Os2Al3 (I4/mmm); DFT-r2SCAN; modulus of rigidity: 131 GPa; Young's modulus of elasticity: 328 GPa; Poisson's coefficient ν: 0.25; ρ: 11.2 g/cm³; bulk modulus (K): 220 GPa; universal anisotropic index: 0.06
Sb4Se3 (R-3m), at 1 GPa; r2SCAN+D3(BJ); average volume per atom: 27.5 Å^3/atom
Ca₃SbP (Pnma), at 300 kelvin; r2SCAN+rVV10; median MFP of heat-carrying phonons: 3.7 nm; median heat-carrier speed: 2.0 km/s; median τ of heat-carrying phonons: 2.1 ps
ZnSnAs2 (P-4m2); r2SCAN+rVV10; average QTAIM atomic volume of Zn: 16.0 Å^3; average QTAIM atomic volume of Sn: 24.6 Å^3; average QTAIM atomic volume of As: 29.6 Å^3
Li₈Ta₂O₉ (P-1), vacancy on the O sublattice, lattice site 2i, frac. coords [0.42, 0.36, 0.06]; r2SCAN with HSE06 band edges; trap level Et − Ev (2+/+): 3.70 eV; trap depth Ec − Et (2+/+): 1.86 eV; trap level Et − Ev (+/0): 4.47 eV; trap depth Ec − Et (+/0): 1.10 eV; trap level Et − Ev (0/−): 5.37 eV; trap depth Ec − Et (0/−): 0.20 eV
ZrAs₂ (Pnma), n-type conduction; r2SCAN + SOC (remark: The undoped crystal's own electrons and holes change the coefficient by 10 μV/K or more up to 10²¹ per cm³ at 300 K, up to 10²¹ at 600 K and up to 10²¹ at 900 K, and the second set's often at heavier doping and lower temperature too. Those values hang on the overlap, and on giving electrons and holes the same relaxation time. r2SCAN can close a real gap. HSE06 gives these bands no gap); thermoelectric power at 300 K and a carrier density of 1e+18 cm⁻³: -14 μV K⁻¹; thermoelectric power at 300 K and a carrier density of 1e+19 cm⁻³: -14 μV K⁻¹; thermoelectric power at 300 K and a carrier density of 1e+20 cm⁻³: -16 μV K⁻¹; thermoelectric power at 300 K and a carrier density of 1e+21 cm⁻³: -16 μV K⁻¹
Er₂(C₂O₄)(HPO₃)₂·4H₂O (P-1); DFT-r2SCAN; Fröhlich coupling constant α for electrons: 11.4; Fröhlich coupling constant α for holes: 11.7; average longitudinal optical (LO) phonon energy: 58 meV
MnVO₃-I, at 600 kelvin; r2SCAN+U; cutoff frequency for 50% of the phonon heat transport in 100 nm grains: 98 1/cm; cutoff frequency for 90% of the phonon heat transport in 100 nm grains: 315 1/cm
InBiO4 (P2/c), +3% biaxial strain in the (001) plane; PET-OMAD-S (machine-learned potential); lowest zone-center optical phonon frequency (negative if imaginary): 100.8 1/cm
CdHg2Zn2Se5 (R3m), +3.6% biaxial strain in the (0001) plane, other dimensions held; DFT-r2SCAN; E_strained − E_unstrained: 23.92 meV per atom; average in-plane stress (tensile positive): 3.710 GPa
ordered Hf₀.₂₅Ti₀.₇₅O₂ (P-1), vacancy on the O sublattice, lattice site 2i, frac. coords [0.42, 0.63, 0.65]; r2SCAN with HSE06 band edges (remark: further charges may be stable); trap level Et − Ev (2+/+): 3.16 eV; trap depth Ec − Et (2+/+): 0.90 eV
CrPSe₂S₂ (C2/m); r2SCAN+rVV10; me* along b: 0.55 m_0; electron effective mass along [100]: 0.66 m_0; me* along c: 20 m_0
TiO₂-Nb₂O₅ glass (molar ratio 82.4:17.6); r2SCAN+rVV10 (remark: a learned potential made the glass; this method failed its lab check; its conductivities tend to be low); thermal conductivity at 100 K from Allen-Feldman theory: 0.460 W/m-K; thermal conductivity at 150 K from Allen-Feldman theory: 0.659 W/m-K; thermal conductivity at 200 K from Allen-Feldman theory: 0.804 W/m-K; thermal conductivity at 250 K from Allen-Feldman theory: 0.908 W/m-K; thermal conductivity at 400 K from Allen-Feldman theory: 1.08 W/m-K; thermal conductivity at 500 K from Allen-Feldman theory: 1.14 W/m-K
ordered Mg₀.₄Cd₀.₂Zn₀.₄Se (I-4m2); DFT-r2SCAN; calculated electronic band gap: 1.98 eV
MnNiIrAl (F-43m); DFT-r2SCAN; imaginary part of the dielectric constant due to interband transitions at 3 eV: 10; imaginary part of the dielectric constant due to interband transitions at 5 eV: 8.5
monoclinic Li₂FeSiO₄ (P2₁/c); r2SCAN+U; average volume per atom: 10.4 Å^3/atom; vs experiment: Li2FeSiO4 (Pmn21): volume 10.44 Å³/atom (diffraction)